DFT results

[GW (G0W0@PBE)] rocksalt lithium fluoride: calculated energy band gap = 13.8 eV; vs lab value: optical gap 12.6 eV (lowest exciton)
[DFT-LDA] bcc indium: calculated energy band gap = 0.0 eV; vs lab value: In (I4/mmm): band gap 0 eV (a metal, no gap)
[hybrid DFT (HSE06)] AcICl3 (P21, #4): calculated energy band gap = 2.6 eV
[AM05] PbSi4C5 (I-4m2): calculated energy band gap = 0.8 eV
[DFT (r2SCAN)] BeMoO4 (beryllium molybdate) (P63, #173): calculated energy band gap = 4.4 eV
[RPBE] B2 RuAl (Pm-3m): calculated energy band gap = 0.0 eV; vs lab value: band gap 0 eV (metallic, no gap)
[DFT (r2SCAN)] NaCdSb (Pnma): calculated energy band gap = 0.4 eV
[hybrid DFT (HSE06)] AgCsAs2O6 (P1, #1): calculated energy band gap = 3.4 eV